DFT results

| formula | symmetry | method | incompressibility [GPa] | experiment |
|---|---|---|---|---|
| rhombohedral Sc₅Ti₃N₈ | R3̄m | r2SCAN meta-GGA | 243 | - |
| beta-FeB | Pnma | BEEF-vdW | 251 | bulk modulus 248 GPa (powder, X-ray diffraction in a diamond anvil cell to 24 GPa) |
| alpha-HgCrO₄ | - | r2SCAN meta-GGA | 28 | - |
| tetragonal LiSc₄Ni₃ | I4/mmm | r2SCAN meta-GGA | 91 | - |
| orthorhombic NbWV₂Si₄ | Pmm2 | DFT (PBEsol) | 191 | - |
| monoclinic Sr₂Zn₂P₃ | C2/m | r2SCAN meta-GGA | 62 | - |
| orthorhombic YZn₁₀Al₂ | Fmmm | r2SCAN meta-GGA | 92 | - |
| orthorhombic Sc₃Co₂Ge₇ | Cmmm | r2SCAN meta-GGA | 109 | - |